What is the electron affinity of cadmium (Cd)? It is zero or negative, since the atom doesn't bind an extra electron.

What is the electron affinity of indium (In)? It is 37 kJ/mol.

The element tin (Sn) has an electron affinity of 107 kJ/mol.

Antimony (Sb) has an electron affinity of 101 kJ/mol.

The electron affinity of tellurium (Te) is 190 kJ/mol.

What is the electron affinity of iodine (I)? It is 295 kJ/mol.